First-principles data

| Compound | Space group | Case | Theory | Result | expt. |
|---|---|---|---|---|---|
| Bi2Sb2Se3Te3 | #160 | - | r2SCAN+rVV10 and r2SCAN | Froehlich coupling parameter of the electron polaron 0.358; binding energy of the electron polaron 6.2 meV; effective mass of the electron polaron 0.19 m_0; hole Fröhlich parameter α_h 0.484; E_bind of the hole polaron 8.5 meV; h⁺ polaron eff. mass 0.34 m_0 | - |
| Ba4O10Sn3 | #139 | (100) slab, Ba4O10Sn3 termination above Ba4O10Sn3, from the bulk band edges | r²SCAN | valence band maximum below the vacuum level 4.88 eV | - |
| CaSb2Te4 | R-3m | at 300 K | r2SCAN+rVV10 | lattice thermal conductivity κ_L in the a direction 2.7 W m⁻¹ K⁻¹; b-axis lattice thermal conductivity 2.7 W m⁻¹ K⁻¹; κ_L along c 0.90 W m⁻¹ K⁻¹ | - |
| KBaTaO4 | I4mm | - | r²SCAN | calculated spin-orbit-corrected direct band-gap energy 2.80 eV | - |
| PrInO3 | Pnma | at 600 K | r²SCAN | median free path of the heat carriers 16 nm; median v_g of heat-carrying phonons 2.7 km s⁻¹; thermal-conductivity-weighted median phonon lifetime 5.5 ps | - |
| Pt3RhTi4 | #6 | - | r²SCAN | density of electronic states at ε_F 0.59 per eV per atom | - |
| TaTiSi | P4/mbm | 1 + 1 superlattice | PBEsol+DMFT | largest local d moment surviving at long times in the paramagnet 0.117 μ_B; largest instantaneous d-shell magnetic moment 1.619 μ_B; mass enhancement m*/m 1.103 | - |
| AlMgOsTa | #216 | - | r²SCAN | nearest-neighbour Mg–Al distance 2.72 Å; nearest-neighbour Mg–Ta distance 2.72 Å; nearest-neighbour Ta–Os distance 2.72 Å | - |
| Cd2Hg3S3Se2 | #44 | (010) slab, 6.3 Å film | HSE | mean nearest-neighbour (NN) spacing 2.528 Å; extent of the slab's atomic coordinates along the surface normal 4.638 Å; shortest interatomic distance 2.472 Å | - |
| O6Sc5 | #12 | - | r²SCAN | elastic stiffness constant C46 24.0 GPa | - |
| olivine-type Mn2SiS4 | Pnma | - | HSEsol | calculated band gap 2.39 eV | - |
| AuCu2Pd6 | #69 | - | r²SCAN | resistivity–mean free path product along the worst axis 10.3 ×10⁻¹⁶ Ω m² | - |
| Bi2O3 | Fd-3m | - | r²SCAN | bulk elastic modulus 31 GPa | Bi2O3 (alpha, monoclinic, P21/c): bulk modulus = 85.4 GPa (powder, 300 K, high-pressure synchrotron XRD) |
| F8Rb2Ru | #12 | - | r2SCAN shifted to the HSE06 gap | long-wavelength limit of the optical refractive index n_∞ 1.52; electronic dielectric constant 2.32; refractive index n (λ = 589 nm) 1.55; long-wavelength birefringence 0.119; birefringence (λ = 589 nm) 0.143; constringence 23 | - |
| I-42d ZnGeAs2(110) on P61 In2Se3(10-10) | - | - | r2SCAN+rVV10 | work per unit area to separate the interface into two free surfaces 0.65 J/m^2; shortest interatomic distance across the interface 2.39 Å; dipole potential step across the interface -0.19 eV | - |
| Be7HgPo6Te2 | #5 | - | r²SCAN | volumetric mass density 7.08 g cm⁻³; cohesive energy E_c 2.97 eV atom⁻¹ | - |
| NaTlO2 | R-3m | - | r²SCAN | B/G ratio 2.03; longitudinal wave velocity 4.28 km s⁻¹; transverse wave speed c_T 2.33 km s⁻¹; Debye sound velocity v_D 2.60 km s⁻¹; Debye temperature (Θ_D) 326 K; lower limit of lattice thermal conductivity 0.88 W m⁻¹ K⁻¹ | - |
| defect zinc-blende P4Si3 | - | +0.75% biaxial strain in the (110) plane | r²SCAN | strain energy 1.219 meV/atom; mean biaxial stress (tension positive) 1.423 GPa | - |
| MnO8Ta2Zn2 | #15 | - | HSE | site magnetic moment (max.) 4.26 μ_B; magnetisation μ_0M 0.00 T; energetic preference for ferromagnetism over the lowest-lying alternative ordering -9 meV per magnetic atom | - |
| BaFSbSr | #129 | - | r2SCAN+D4 | atomic volume 31.8 Å3/atom | - |
| HInSSe | #36 | - | HSE | calculated band gap 2.18 eV | - |
| O24Sb7Y9 | #160 | - | r²SCAN | volumetric mass density 5.46 g cm⁻³; formation energy with respect to competing phases 42 meV/atom; cohesive energy E_c 5.90 eV atom⁻¹ | - |
| Ag4La3Pd2 | #12 | - | r²SCAN | resistivity–mean free path product along the worst axis 24.5 ×10⁻¹⁶ Ω m² | - |
| Ba3CaSe4 | Cmmm | - | r2SCAN+rVV10 | average phonon frequency of the Ba atoms 91 cm⁻¹; average phonon frequency of the Ca atoms 139 cm⁻¹; average phonon frequency of the Se atoms 112 cm⁻¹ | - |